FeWZr (space group Cmcm, #63) by GGA-PBE → bulk modulus 183 GPa
H4I3N3Sn (space group R3m, #160), start: HSE06 by derived from G₀W₀@HSE06 → widening of HSE06's gap by G0W0 1.09 eV
(001) bcc columbium surface, 16.5 Å film by EAM (force field) → surface energy 2.4 J/m² [experiment: Nb (Im-3m): mean surface energy 2.1 J/m² (high temperature, near melting point)]
lithium calcium germanate (space group I-42m, #121) by r²SCAN → volume 11 Å³ per atom [experiment: volume 10.89 Å³/atom (diffraction)]
Mg6O8Pt (space group Fm-3m, #225) by HSE → theoretical least direct gap 4.42 eV
bismuth tellurium iodide (space group P3m1, #156) by r2SCAN+rVV10 → energy of formation -0.4 eV per atom [experiment: formation enthalpy -82.58 kJ/mol (298 K, EMF data of Aliev and Babanly 2008)]
thallium(I) hexafluoroarsenate (space group R-3m, #166) by r²SCAN → density 5.25 g/cm³, energy above competing phases -173 meV/atom, cohesive energy 3.61 eV/atom
AuKPo (space group P63/mmc, #194) by r²SCAN → volume 34 Å³ per atom
Li3EuMoN4 (space group I222) by the free ion's multiplets → free f ion's effective moment at 300 K 3.1 μB
Au4Hg2MgPr2 (space group R-3m, #166) by GGA-PBEsol → energy of formation -0.6 eV per atom
InScN2 (space group R3m) by GGA-PBEsol → lowest optical phonon at the zone centre (negative if imaginary) 106.1 cm⁻¹, mean electronic relative permittivity 7.082, long-wavelength refractive index (mean over directions) 2.661
barium disulfate (space group P2/c, #13) by DD-r2SCANH with spin-orbit coupling → theoretical band gap 10.1 eV
AlGeK (space group P-6m2, #187) by evGW0 → theoretical band gap 0.8 eV
As3BGa2 (space group I-4m2, #119) by PET-MAD-S 1.6 (machine-learned potential) → volume 19 Å³ per atom
Be3LuNi2 (space group P6/mmm, #191) by r²SCAN → density 7.55 g/cm³, energy above competing phases -7 meV/atom, cohesive energy 4.55 eV/atom, states at Fermi level 0.46 per eV per atom
Cl2N2S2Te (space group C2/c, #15) by r2SCAN+D4 → density 3.00 g/cm³, energy above competing phases 295 meV/atom
NaNO2 (space group Imm2) by LDA → mean electron mass 2.58 electron masses
Li6MgO4 (space group R-3m, #166) by HSE → theoretical least direct gap 6.87 eV
(11-20) titanium(III) phosphide surface (space group P63/mmc, #194), 8.6 Å film by GGA-PBEsol → density of states within about 0.2 eV of the Fermi level 0.685 states/eV per atom
RuAgPt2 (space group P3m1) by GGA-PBEsol → resistivity times mean free path, ρλ (in the basal plane) 6.413 10⁻¹⁶ Ω m², resistivity times mean free path, ρλ (along c) 11.26 10⁻¹⁶ Ω m²
NNaO (space group C2/m, #12) by HSE → net moment 0.0 μB per atom
GaInSeTe, freestanding sheet, two layers, turned 180°, Te over In by PBE+D3(BJ) → binding energy of the two layers 0.296 J/m²
YZrP (space group Pnma) by r²SCAN → volume 21 Å³ per atom
F2GeO4V2 (space group Pnma, #62), +2% biaxial strain in the (100) plane by HSE → largest spin moment on one atom 1.521 μB